DFT results

Mg5Ga2Pb (No. 140); PBEsol, quasi-harmonic to first order, at constant pressure, with the electrons' part, if any; constant-pressure heat capacity at 300 K calculated with PBEsol: 197.6 J/(mol K)
Ba3TaCuAs4 (No. 11), temperature: 300; self-consistent phonons (a learned potential corrected by r2SCAN, on DFT's structure as the potential relaxed it when warm); vibrational entropy at 300 K by SCPH in a potential corrected to r2SCAN: 387.0 J/(mol K); dynamical stabilization temperature (SCPH, r2SCAN-corrected potential): 0.0 K; degree of anharmonicity σ at 300 K from SCPH with a machine-learned potential corrected to r2SCAN, neglecting zero-point vibrations: 0.21
face-centered cubic Pb, mu star: 0.09; r2SCAN, with the coupling to phonons; γ (r2SCAN): 3.06 mJ/(mol K²) [experimental value: Sommerfeld coefficient = 3.14 mJ/(mol K²) (fcc)]
NaCa2N (No. 164); a learned potential, harmonic, on a structure that the potential relaxed and DFT didn't; upper edge divided by lower edge of the lowest-frequency gap in the phonon spectrum computed with a machine-learning force field (1 without a gap): 1; zero-point energy from a machine-learned potential: 39.4 meV atom⁻¹; vibrational entropy at 298 K from a machine-learning potential: 119.2 J/(mol K)
TbThW2C3 (No. 8); PET-OMat, quasi-harmonic to first order, at constant pressure, on a structure that the potential relaxed and DFT didn't; constant-pressure heat capacity at 300 K from a machine-learning potential: 142.8 J/(mol K)
rock-salt SrSe (Fm-3m); DFT (PBE); orientation-averaged linear thermal expansion coefficient αL(300 K): 15.67 ×10⁻⁶ K⁻¹; Grüneisen parameter at 300 K: 1.499; isobaric heat capacity Cp at T = 300 K: 49.64 J/(mol K); entropy (298.15 K): 83.44 J/(mol K)
MgGeN2 (R3m); DFT (PBEsol); entropy (298.15 K): 60.24 J/(mol K)
AlB3N4 (P-43m); DFT (PBEsol); orientation-averaged linear thermal expansion coefficient αL(300 K): 2.612 ×10⁻⁶ K⁻¹; Grüneisen parameter at 300 K: 0.947; isobaric heat capacity Cp at T = 300 K: 88.08 J/(mol K); entropy (298.15 K): 44.608 J/(mol K)
rock-salt CsF (Fm-3m); DFT (PBEsol); orientation-averaged linear thermal expansion coefficient αL(300 K): 35.20 ×10⁻⁶ K⁻¹; Grüneisen parameter at 300 K: 1.792; isobaric heat capacity Cp at T = 300 K: 51.38 J/(mol K); entropy (298.15 K): 92.58 J/(mol K) [experimental value: linear thermal expansion coefficient = 32 10⁻⁶/K (295 K), Grüneisen parameter = 1.49 (298.15 K, thermodynamic), heat capacity = 51.1 J/(mol K) (298 K), standard entropy = 92.8 J/(mol K) (298 K)]
LaIO4 (No. 9); a learned potential, harmonic, on a structure that the potential relaxed and DFT didn't; upper edge divided by lower edge of the lowest-frequency gap in the phonon spectrum computed with a machine-learning force field (1 without a gap): 1.01; zero-point energy from a machine-learned potential: 60.3 meV atom⁻¹; vibrational entropy at 298 K from a machine-learning potential: 140.4 J/(mol K)
Na2SrHgSb2 (No. 26), element: Hg; PBEsol, harmonic, at constant volume; harmonic lattice specific heat at 298 K computed with the PBEsol functional: 146.4 J/(mol K)
RbCl (No. 166); PET-OMAD-S (machine-learned potential); orientation-averaged linear thermal expansion coefficient αL(300 K): 52.77 ×10⁻⁶ K⁻¹; Grüneisen parameter at 300 K: 2.258; isobaric heat capacity Cp at T = 300 K: 54.28 J/(mol K); entropy (298.15 K): 95.34 J/(mol K) [experimental value: RbCl (Fm-3m): Grüneisen parameter = 1.44, heat capacity = 12.3 cal/(mol K) (298 K), standard entropy = 95.9 J/(mol K) (298.15 K, evaluated compilation); RbCl (NaCl type, Fm-3m): linear thermal expansion coefficient = 36 10⁻⁶/K]
β-GaO(OH); r2SCAN+rVV10, harmonic; first phonon band gap edge ratio from r2SCAN (upper/lower, 1 when there is no gap): 1.62; zero-point energy (ZPE) calculated with r2SCAN: 133.1 meV atom⁻¹; r2SCAN vibrational entropy at 298 K: 48.8 J/(mol K); isochoric heat capacity at 298 K from r2SCAN harmonic lattice dynamics: 57.2 J/(mol K) [experimental value: GaO(OH) (Pnma): standard entropy = 51.6 J/(mol K) (298.15 K, low-temperature heat capacity calorimetry)]
Mo3Cu (No. 221); DFT (PBEsol); lowest zone-center optical phonon frequency (negative if imaginary): 194.8 cm⁻¹; orientation-averaged linear thermal expansion coefficient αL(300 K): 7.023 ×10⁻⁶ K⁻¹; Grüneisen parameter at 300 K: 1.920; isobaric heat capacity Cp at T = 300 K: 96.12 J/(mol K); entropy (298.15 K): 122.64 J/(mol K)
ordered ZnS0.5Te0.5 (No. 156); DFT (PBEsol); lowest zone-center optical phonon frequency (negative if imaginary): 47.87 cm⁻¹; orientation-averaged linear thermal expansion coefficient αL(300 K): 8.068 ×10⁻⁶ K⁻¹; linear thermal expansion coefficient perpendicular to the c axis at 300 K: 9.997 ×10⁻⁶ K⁻¹; αc at 300 K: 4.210 ×10⁻⁶ K⁻¹; Grüneisen parameter at 300 K: 0.869; isobaric heat capacity Cp at T = 300 K: 47.24 J/(mol K)
AlB2-type ZrB2; PBEsol, quasi-harmonic to first order, at constant pressure, with the electrons' part, if any; constant-pressure heat capacity at 300 K calculated with PBEsol: 48.6 J/(mol K) [experimental value: heat capacity = 48.24 J/(mol K) (298.15 K, adiabatic calorimetry)]
Th2PtGe2 (No. 186); PET-OMat, quasi-harmonic to first order, at constant pressure (on a structure that the potential relaxed and DFT didn't); constant-pressure heat capacity at 300 K from a machine-learning potential: 122.5 J/(mol K)
Y3Ru (No. 62); PET-MAD corrected by r2SCAN, by thermodynamic integration; temperature of fusion (T_fus): 1384 K; heat of fusion by a potential corrected by DFT: 52.4 kJ/mol; relative volume change upon melting from a DFT-corrected interatomic potential: 2.0 %
SiC (P3m1); DFT (PBEsol); lowest zone-center optical phonon frequency (negative if imaginary): 163.2 cm⁻¹; orientation-averaged linear thermal expansion coefficient αL(300 K): 2.376 ×10⁻⁶ K⁻¹; linear thermal expansion coefficient perpendicular to the c axis at 300 K: 2.395 ×10⁻⁶ K⁻¹; αc at 300 K: 2.337 ×10⁻⁶ K⁻¹; Grüneisen parameter at 300 K: 0.723; isobaric heat capacity Cp at T = 300 K: 27.26 J/(mol K) [experimental value: SiC (6H, P63mc): linear thermal expansion coefficient = 4.5 10⁻⁶/K (in the basal plane, 300 to 1350 K); SiC (phase not stated): linear thermal expansion coefficient = 4 10⁻⁶/K (reinforcement), Grüneisen parameter = 0.76 (300 K), heat capacity = 26.86 J/(mol K) (298 K); SiC (α, P63mc): linear thermal expansion coefficient = 4.7 10⁻⁶/K (along c)]
stumpflite (PtSb); DFT (PBEsol); lowest zone-center optical phonon frequency (negative if imaginary): 53.16 cm⁻¹; orientation-averaged linear thermal expansion coefficient αL(300 K): 10.40 ×10⁻⁶ K⁻¹; linear thermal expansion coefficient perpendicular to the c axis at 300 K: 13.00 ×10⁻⁶ K⁻¹; αc at 300 K: 5.215 ×10⁻⁶ K⁻¹; Grüneisen parameter at 300 K: 2.228; isobaric heat capacity Cp at T = 300 K: 50.28 J/(mol K)
GdNiO3 (No. 167); PBEsol, harmonic; ratio of upper to lower edge frequency of the lowest phonon band gap (PBEsol, 1 if no gap): 1.06; PBEsol zero-point energy: 57.5 meV atom⁻¹; vibrational entropy at 298 K (PBEsol): 114.5 J/(mol K)
Ca3Sb2 (No. 164); DFT (PBEsol); lowest zone-center optical phonon frequency (negative if imaginary): 80.55 cm⁻¹; orientation-averaged linear thermal expansion coefficient αL(300 K): 19.17 ×10⁻⁶ K⁻¹; Grüneisen parameter at 300 K: 1.563; isobaric heat capacity Cp at T = 300 K: 123.55 J/(mol K); entropy (298.15 K): 199.55 J/(mol K) [experimental value: Ca3Sb2 (phase not stated): standard entropy = 157.4 J/(mol K) (298 K)]
CdB2O4 (No. 14); a learned potential, harmonic, on a structure that the potential relaxed and DFT didn't; upper edge divided by lower edge of the lowest-frequency gap in the phonon spectrum computed with a machine-learning force field (1 without a gap): 1.08; zero-point energy from a machine-learned potential: 108.5 meV atom⁻¹; vibrational entropy at 298 K from a machine-learning potential: 116.2 J/(mol K)
Heusler HfCu2Al (Fm-3m); DFT (PBEsol); lowest zone-center optical phonon frequency (negative if imaginary): 138.7 cm⁻¹; orientation-averaged linear thermal expansion coefficient αL(300 K): 10.88 ×10⁻⁶ K⁻¹; Grüneisen parameter at 300 K: 1.759; isobaric heat capacity Cp at T = 300 K: 96.24 J/(mol K); entropy (298.15 K): 137.52 J/(mol K)